| Formula | Space group | System | Theory | Remark | Highest zone-center phonon frequency [cm⁻¹] | expt. |
|---|---|---|---|---|---|---|
| H$_2$HfSe | R3m | - | PET-OMAD-S (machine-learned potential) | without LO-TO splitting | 1394 | - |
| A15 Cr$_3$Ge | - | - | r2SCAN | without LO-TO splitting | 286 | - |
| ordered In$_{0.75}$Al$_{0.25}$N | Pm | - | MACE-MPA-0 (machine-learned potential) | without LO-TO splitting | 638 | - |
| Ir$_2$VZn | P4/mmm | - | r2SCAN | without LO-TO splitting | 300 | - |
| Mg$_2$O$_5$W | Cmcm | - | PET-OMat-S (machine-learned potential) | without LO-TO splitting | 850 | - |
| alpha-calcium nitride | - | - | r2SCAN | without LO-TO splitting | 478 | - |
| K$_2$Li$_2$Se$_4$Zr | C2/m | - | HSE12 | without LO-TO splitting | 424 | - |
| RhTi$_2$ | I4/mmm | (100)-plane biaxial strain: +0.5% | PBEsol | without LO-TO splitting | 343 | - |
| lithium zinc phosphide | F-43m | - | AM05 | without LO-TO splitting | 389 | highest zone-centre phonon 363 cm⁻¹ (Raman scattering) |
| CSi$_3$ | C2/m | (001)-plane biaxial strain: -1.5% | Tersoff (force field) | without LO-TO splitting | 1196 | - |
| Ag$_5$F$_8$Sc | C2 | - | r2SCAN | without LO-TO splitting | 484 | - |
| Mn$_3$Sn | Pm-3m | - | PBEsol | not the ground state; without LO-TO splitting | 280 | - |
| BaTe3O7 | P21/c | - | r2SCAN | without LO-TO splitting | 787 | - |
| HfNa$_2$O$_6$S | R-3 | - | HSE06 | without LO-TO splitting | 956 | - |
| Ti4IrCu | P4/mmm | - | PBEsol | without LO-TO splitting | 336 | - |
| C$_{12}$H$_{18}$ | P-1 | - | r2SCAN+rVV10 | without LO-TO splitting | 3125 | - |